DFT results

crystal & symmetry & system & method & remark & result & experiment \\
\hline
RbNa2B6O10Br & Pnma & - & r2SCAN & - & E_above_hull 0.0 meV atom⁻¹; atomization energy per atom 5.99 eV/atom; ρ_calc 2.81 g cm⁻³ & - \\
C₅H₅Br₅ & #14 & - & r2SCAN+rVV10 & - & V/N 16.0 Å³ per atom & volume = 16.50 Å³/atom (150 K, diffraction) \\
HfZrO4 & Pc & Ta on Hf's site, an ordered alloy & PBE0 & - & metastable transition level ε(-1/-2) measured from the VBM 5.63 eV & - \\
Ca₂Ni₃ & #71 & - & r2SCAN & - & energy width ΔE of the hyperbolic window 0.00 eV; average interband contribution to Im(ε) in the 800–2500 nm range 28 & - \\
orthorhombic magnesium germanium nitride & #33 & Mg vacancy defect, growth conditions giving the lowest defect formation energy & r2SCAN with HSE06 band edges & - & formation energy at the VBM for charge state +2 5.04 eV; formation energy at the VBM for charge state -1 7.44 eV; formation energy at the VBM for charge state -2 9.51 eV & - \\
BaCuS₂SeY & #63 & - & r2SCAN shifted to the HSE06 gap & - & refractive index along the a axis at 589 nm 2.62; refractive index along the b axis at 589 nm 2.53; index of refraction for c-polarized light (589 nm) 2.61 & - \\
CsNaO₆V₂ & #15 & - & HSE06 & - & calculated Eg 4.52 eV & - \\
bismuth tetroxide & #26 & - & HSE06 & - & high-frequency dielectric constant 4.99; refractive index 2.23; n_max − n_min 0.235; reflectivity below the band gap 0.145; αel 7.17 Å³ per formula unit & - \\
Pm-3m YZn(110) on Pnnm PtO2(010) & - & - & r2SCAN+rVV10 & this method failed a lab check: work of separation & work of separation (WoS) 7.68 J/m² & - \\
Fe6OF11 & Amm2 & - & r2SCAN+U & - & formation energy from the elements -2.45 eV/atom & - \\
Be₂O₅Te & #15 & - & r2SCAN & - & compression modulus 125 GPa & - \\
Ca8SeSTe6 & Pmm2 & - & PET-MAD-S 1.6 (machine-learned potential) & - & formation energy from the elements -1.90 eV/atom & - \\
Sc5GeSe5 & C2/m & - & r2SCAN & - & Sc–Se nearest-neighbor distance 2.66 angstrom; Sc–Ge nearest-neighbor distance 2.67 angstrom & - \\
Nb₃S₆Sn & #182 & - & HSE06 with spin–orbit coupling & - & undoped electrical conductivity over relaxation time along the a axis at 300 K 180 ×10¹⁸ per Ω m s; undoped electrical conductivity over relaxation time along the a axis at 600 K 180 ×10¹⁸ per Ω m s; undoped electrical conductivity over relaxation time along the a axis at 900 K 170 ×10¹⁸ per Ω m s; c-axis electrical conductivity per relaxation time σ/τ of the undoped material at 300 K 8.2 ×10¹⁸ per Ω m s; c-axis electrical conductivity per relaxation time σ/τ of the undoped material at 600 K 8.0 ×10¹⁸ per Ω m s; c-axis electrical conductivity per relaxation time σ/τ of the undoped material at 900 K 7.9 ×10¹⁸ per Ω m s & - \\
Ba₂CoO₄ & #62 & - & r2SCAN+U & - & formation energy from the elements -2.26 eV/atom & - \\
Ba5Te3SSe & Cm & +1.8% shear strain between [001] and [010] & r2SCAN & - & frequency of the lowest Γ-point optical mode (negative values denote imaginary frequencies) 45.64 1/cm & - \\
titanium tetrabromide & #14 & - & r2SCAN+rVV10 & - & Ti–Br nearest-neighbor distance 2.32 angstrom & - \\
Ag₂GeSe₄Sr & #23 & - & r2SCAN's bands fitted to HSE06's (with spin-orbit coupling) & - & band gap used in the calculation (HSE06 with spin-orbit coupling) 0.78 eV & - \\
Sr6Bi2PS & P21/c & - & r2SCAN+rVV10 & - & magnetic moment per atom 0.10 Bohr magnetons per atom & - \\
BaCu₂S₂(100) & #14 & - & r2SCAN & - & surface energy γ 0.42 J/m² & - \\
Pt₄Rh₅V₄ & #87 & - & r2SCAN & - & μ_0M_s 0.16 T; spin polarization at EF 23 % & - \\
CaN₃W & #12 & - & r2SCAN & - & conduction-band density-of-states effective mass 1.8 m0; Nc at 300 K 5.8e+19 cm^-3; energy separation between the two lowest conduction bands 1.50 eV; hole effective mass 1.2 m0; density of states effective mass of holes 2.9 m0; NV (300 K) 1.2e+20 cm^-3 & - \\
B₂Os₂Sm & #70 & - & r2SCAN & - & compression modulus 209 GPa & - \\
AgBiPbSe₃ & #11 & - & r2SCAN+rVV10 & - & unsigned quadrupole coupling constant (QCC) of Bi 38.4 MHz; position of the highest-frequency peak in the bismuth NQR spectrum 6.31 MHz & - \\